DFT results

## Mn2Co2Ir2AlSi [P-4m2]
r2SCAN results
optical dielectric constant (real part, 633 nm): 13
imaginary part of the dielectric constant at a wavelength of 633 nm: 15

## Ta4FeSi3 [I4/mcm]
r2SCAN results
DOS at EF with SOC: 0.36 per eV per atom
E_coh with spin-orbit coupling: 6.63 eV per atom

## Co2Pt2Cu(010) slab [Imm2], 7.2 Å film
GAM results
work function Φ: 4.7 eV

## La4Si3(211) slab [I-43d]
r2SCAN results
specific surface energy: 1.0 J/m2

## MgZrRhIn [F-43m]
optB86b-vdW results
remark: without LO-TO splitting
ω_max(Γ): 292 cm-1

## MgCd2Zn5O8 [Pm], neutral zinc vacancy (V_Zn) (site 2 of 5), 32-atom cell
PBEsol results
remark: doubtful: the moment doesn't fit the electron count, so bands are partly filled on this k-mesh
total spin moment ms of the cell: 1.709 Bohr magnetons
largest local magnetic moment (spin contribution): 0.285 Bohr magnetons

## YCuSbO [P4/nmm]
r2SCAN results
ΔEf: -1.8 eV per atom

## RbMnTiSe3 [P21/m]
r2SCAN+rVV10 shifted to the HSE06 gap results
zero-frequency electronic refractive index: 2.62
electronic dielectric constant: 6.88
refractive index at a wavelength of 589 nm: 3.22
birefringence Δn at long wavelengths: 0.403
birefringence at 589 nm: 1.166
direct optical absorption onset E_onset at 1 μm⁻¹: 1.82 eV

## w-BN [P63mc], -1% biaxial strain in the (11-20) plane
non-SCC DFTB (tight binding) results
mean atomic volume: 6 Å3/atom
experiment: unstrained BN (F-43m): volume = 5.91 Å³/atom (diffraction)

## PtSeCl [P42/mmc]
r2SCAN results
remark: metallic, and in good metals electrons carry most of the heat
Pugh's ratio B/G: 1.93
longitudinal speed of sound: 2.92 km s⁻¹
sound velocity vT (shear mode): 1.62 km s⁻¹
average speed of sound: 1.80 km s⁻¹
ΘD: 187 K
κL,min: 0.42 W/mK

## Ba4SbCl5 [Immm]
PBEsol results
lowest Γ-point phonon frequency excluding acoustic modes (imaginary reported as negative): 40.37 cm-1

## Rb2WS4(101) slab [Pnma], top layer 2 S, then Rb, from the bulk band edges
HSE06 results
surface electron affinity (EA): 3.2 eV